Calculated properties

According to HSE, tetragonal B2 S4 Yb1 in I422, No. 97 has a calculated direct band gap of 1.98 eV.

According to r²SCAN, trigonal Ba1 Ge1 H1 Ir1 in P3m1, No. 156 has a ΔHf of -0.54 eV/atom.

According to GGA-PBEsol, alpha-PbF2(001) in Pnma, No. 62 (film 11.5 angstroms in thickness) has a calculated bandgap of 4.24 eV. Measurements on bulk PbF2 (CaF2 type, Fm-3m) find a band gap of 5.0 eV (approximate).

According to GGA-PBE, MgCdTeS in Cm has a calculated density of 4.168 g cm⁻³, an average nearest-neighbor distance of 2.583 Å, a unit cell dimension a of 7.608 Å, a cell length b of 13.12 Å, a c-axis length of 7.096 Å and a conventional unit cell angle β of 90.11 deg.

According to r2SCAN+U, monoclinic Cs2 Mn1 O4 Zn1 in Pc, No. 7 has a calculated density of 5.17 g cm⁻³ and an energy relative to competing phases of 119 meV/atom.

At the r²SCAN level, tetragonal P1 Sn1 Sr1 in P4/nmm, No. 129 shows a total solar absorptance of a smooth, flat surface of 56 %, a plasmonic figure of merit −ε′/ε″ at 532 nm of 0.00, a spectral reflectance at 532 nm of 39 %, a light transmittance τv of a layer of thickness 10 nm under daylight illumination of 43 %, a polarised reflectance contrast ΔR at 532 nm of 9 points and an Ep,mid/Ep,max of the three principal plasma energies of 1.

According to GGA-PBEsol, tetragonal Ag1 F4 K1 in I4/mcm, No. 140 has a second-order elastic constant C33 of 51.83 GPa, a second-order elastic constant C44 of 10.11 GPa, a νH of 0.320, an isotropic aggregate VP of 3.258 km/s, a transverse sound velocity vt of the polycrystalline aggregate of 1.676 km/s and a Debye temperature ΘD from the average sound velocity of 219.1 K.

At the r²SCAN level, tetragonal Li2 Mn1 Te2 in P-42m, No. 111 shows a net magnetic moment μ of 0.00 μ_B/atom.

According to r2SCAN+rVV10, triclinic Cu1 Li1 Lu2 Te4 in P-1, No. 2 has a net magnetic moment μ of 0.00 μ_B/atom.

According to GGA-PBE, cubic Ba2 Cr1 Nb1 O6 in Fm-3m, No. 225 has a net magnetic moment μ of 0.00 μ_B/atom.

According to r²SCAN, InPd in P-6m2 (on the lattice of LiPd) has an electron-phonon resistivity at 300 K of 2.8 uOhm cm.

At the GGA-PBEsol level, rhombohedral Ca1 O3 Si1 in R-3c, No. 167 shows a calculated density of 2.833 g cm⁻³, an average nearest-neighbor distance of 1.737 Å, a unit cell dimension a of 5.401 Å, a c-axis length of 16.17 Å and an average of the 3 shortest interatomic distances from the Si site of 1.586 Å. Experiment gives Ca1 O3 Si1 (wollastonite, triclinic, P-1) a density of 2.905 g/cm³.

According to r²SCAN, cubic Ga1 Ir1 Ni1 Zn1 in F-43m, No. 216 has a calculated density of 12.46 g cm⁻³, an energy relative to competing phases of 6 meV/atom, an atomization energy per atom of 4.39 eV/atom and a N(EF) of 0.45 per eV per atom.

According to r2SCAN+rVV10, α-ZrNI in Pmmn, No. 59 has a ΔHf of -1.67 eV/atom.

At the MACE-MPA-0 (machine-learned potential) level, a neutral O vacancy (site 3 of 3) in Ba2YCu3O8 in P4/mmm (28-atom cell, from the pure elements) shows a formation enthalpy of -0.13 eV.

According to GGA-PBE, tetragonal B5 Cu1 S4 in I-4, No. 82 has a calculated density of 3.46 g cm⁻³, an energy relative to competing phases of 178 meV/atom and an atomization energy per atom of 4.81 eV/atom.

According to LDA (VWN)+SOC, cubic LuH2 ((001)-plane biaxial strain: +0.75%) has a DOS near EF (about ±0.2 eV) of 0.199 states/eV per atom and a Fermi velocity averaged over the Fermi surface of 6.972 10⁵ m/s.

According to DFT-LDA, rock-salt PbSe in Fm-3m, No. 225 (biaxially strained by -2.4% in the (001) plane, cell otherwise fixed) has a lowest zone-center optical phonon frequency (negative if imaginary) of 37.99 cm-1.

According to r2SCAN+rVV10, Sr4PbSn in P21/m has a mh* along the heaviest direction of 1.82 m_e, an energy separation to the next band at the valence band maximum of 0.28 eV, a smallest splitting between the lowest and next conduction bands near the conduction band minimum of 0.28 eV, a minimum energy spacing between the highest and second-highest valence bands near the band edge of 0.18 eV, an averaged effective mass of the heavier carrier type (electron or hole) of 0.37 m_e and an electron vs. hole anisotropy contrast of 49.3.

According to PET-MAD-S 1.6+D3(BJ) (machine-learned potential), a free-standing 2D crystal of CdCl2-type CdBr2 (layer number N = 1) has a cleavage energy Ecl of 0.24 J/m^2.

According to r²SCAN, hexagonal Lu1 Na1 Pb1 in P63/mmc, No. 194 has a calculated density of 8.68 g cm⁻³, an atomization energy per atom of 3.03 eV/atom and a N(EF) of 0.20 per eV per atom.

According to BLYP, AlB2-type YB2 in P6/mmm (at 3 GPa) has a calculated bandgap of 0.00 eV. Measurements on YB2 (P6/mmm) at ambient pressure find a band gap of 0 eV (metallic, no gap).

At the r²SCAN level, cubic B12 Th1 in Fm-3m, No. 225 shows a calculated density of 5.48 g cm⁻³, an energy relative to competing phases of 27 meV/atom, an atomization energy per atom of 6.43 eV/atom and a N(EF) of 0.12 per eV per atom.

According to PBE0, monoclinic K3 Nb3 O12 Rb1 Sb1 in Cm, No. 8 has a net magnetic moment μ of 0.00 μ_B/atom.

At the r²SCAN level, cubic C1 Ir1 V3 in Pm-3m, No. 221 shows an incompressibility of 258 GPa.

According to GGA-PBE, tetragonal Cu2 Ge2 Li3 Sc1 in I-42d, No. 122 has a calculated density of 4.97 g cm⁻³, an energy relative to competing phases of 32 meV/atom, an atomization energy per atom of 3.33 eV/atom and a N(EF) of 0.09 per eV per atom.

According to GGA-PBE, hexagonal C2 Si1 Zr1 in P63mc, No. 186 (remark: doubtful) has a directionally averaged hole effective mass (harmonic mean) of 0.801 m_e.

At the GGA-PBE level, monoclinic ZrO2 in P21/c shows a calculated density of 5.67 g cm⁻³, an energy relative to competing phases of -325 meV/atom and an atomization energy per atom of 7.57 eV/atom. Experiment gives it a density of 5.68 g/cm³ (α) and a cohesive energy of 7.59 eV per atom (atomization enthalpy at 298 K, from measured heats, thermochemical cycle).

According to r²SCAN, cubic Cd1 Na2 Pb1 in Fm-3m, No. 225 has a ΔHf of -0.11 eV/atom.

At the revTPSS level, c-BN ((001)-plane biaxial strain: -1.5%) shows a mean atomic volume of 5.8 Å³/atom. Experiment gives unstrained BN (F-43m) a volume of 5.91 Å³/atom (diffraction).

At the GGA-PBEsol level, zinc-blende AlAs in F-43m (+0.5% uniaxial strain along [111]) shows an incompressibility of 71 GPa. In experiments on unstrained AlAs (F-43m), the bulk modulus is 75.3 GPa.

At the AM05 level, tetragonal Al1 Ta2 Ti1 in P4/mmm, No. 123 shows a mean atomic volume of 16.6 Å³/atom.